First-principles data

Q: What does DFT (LDA) give for the (100) Br3CsPb surface (I4/mcm) (4.0 Å thick film)?
A: The surface ionization potential (IP) is 5.92 eV.
As measured, Br3CsPb (Pnma) has a surface ionisation energy of 5.8 eV (film).

Q: What does DFT (r2SCAN) give for a 2D slab of PbSe?
A: The ionization potential (IP) is 4.63 eV.

Q: What does DFT (PBE) give for the (101) surface of Bi2O2Se (I4/mmm) (3.7 Å film)?
A: The surface ionization potential (IP) is 5.15 eV.
Experimentally, Bi2O2Se (I4/mmm) has a surface ionisation energy of 5.1 eV (n-type, valence band level).

Task: estimate the rev-vdW-DF2 result for a sheet of GeBiSbTe4 (R3m) (1 layer).
Answer: surface ionization potential (IP) 5.26 eV

Q: What does DFT (LDA) give for a sheet of WMoS4 (Pm) (3 layers) (remark: doubtful)?
A: The surface ionization potential (IP) is 5.49 eV.

Q: What does DFT (PBE) give for the (100) Al3AsP2 surface (I-4m2) (5.9 Å thick film)?
A: The surface ionization potential (IP) is 5.49 eV.

Task: estimate the HSE06@PBE result for a slab model of the (100) surface of Al2Cl3Ga2P3 (slab thickness of about 10 Å, indexed in the ordered cell, P atoms nearest the surface replaced with Sb).
Answer: ionization potential (IP) 5.40 eV

Q: What does DFT (LDA) give for a 2D slab of ordered GeSe0.5S0.5 (Pmc21) (1L nanosheet)?
A: The surface ionization potential (IP) is 4.92 eV.
As measured, GeSe0.5S0.5 (alloy, Pnma) has a surface ionisation energy of 5.6 eV (XPS).

Task: estimate the DFT (PBE) result for the (11-20) BiS2Tl surface (R-3m) (8.3 Å thick film).
Answer: surface ionization potential (IP) 4.80 eV

Task: estimate the LAK result for a 2D slab of Cl6FeSc (R3) (N = 2 layers).
Answer: surface ionization potential (IP) 8.26 eV

Task: estimate the HSE06@PBE result for a 2D slab of ordered W0.5Mo0.5O3 (Pmn21) (1L nanosheet) (remark: doubtful).
Answer: surface ionization potential (IP) 9.31 eV

Task: estimate the DFT (PBEsol) result for the (110) surface of CsTlClI (P4mm) (6.8 Å film).
Answer: surface ionization potential (IP) 4.91 eV

Q: What does PBE0@PBE give for a sheet of β-GaS (P63/mmc) (1 layer)?
A: The surface ionization potential (IP) is 7.16 eV.
In the lab, GaS (P63/mmc) shows a surface ionisation energy of 6.5 eV.

Task: estimate the DFT (PBEsol) result for the (100) surface of ZrO2 (P42/nmc) (3.6 Å film).
Answer: surface ionization potential (IP) 6.16 eV

Task: estimate the DFT (LDA) result for a 2D slab of rhombohedral Br3Cr (1L nanosheet).
Answer: surface ionization potential (IP) 6.42 eV

Q: What does DFT (PBE) give for the (110) zinc-blende HgTe surface (6.9 Å thick film)?
A: The surface ionization potential (IP) is 4.84 eV.
As measured, HgTe (F-43m) has a surface ionisation energy of 5.5 eV (photoelectric threshold).

Task: estimate the DFT (PBE) result for a 2D slab of ordered Ga0.5Al0.5Te (remark: doubtful).
Answer: ionization potential (IP) 5.11 eV

Q: What does WC give for the (11-20) Al2GaP3 surface (P3m1) (5.8 Å thick film)?
A: The surface ionization potential (IP) is 5.59 eV.

Q: What does DFT (PBE) give for the (100) surface of SnGeO4 (Cmmm) (9.8 Å film)?
A: The surface ionization potential (IP) is 7.73 eV.

Q: What does WC give for the (10-10) surface of 2H-SiC (P63mc) (16.0 Å film, hydrogen-capped)?
A: The surface ionization potential (IP) is 4.88 eV.

Q: What does DFT (PBEsol) give for the (110) InP surface (8.4 Å thick film)?
A: The surface ionization potential (IP) is 5.25 eV.
Experiment gives the (110) surface of InP (F-43m) a surface ionisation energy of 5.68 eV (single crystal, (110) face, photoelectric threshold).

Task: estimate the rev-vdW-DF2 result for a 2D slab of MoTe2 (bilayer, parallel stacking, Te over Te).
Answer: ionization potential (IP) 5.05 eV

Q: What does hybrid DFT (HSE06) give for a 2D slab of PtSe4Sn?
A: The ionization potential (IP) is 6.10 eV.

Q: What does PW91 give for the (010) As2In3P surface (Imm2) (19.2 Å thick film)?
A: The surface ionization potential (IP) is 4.82 eV.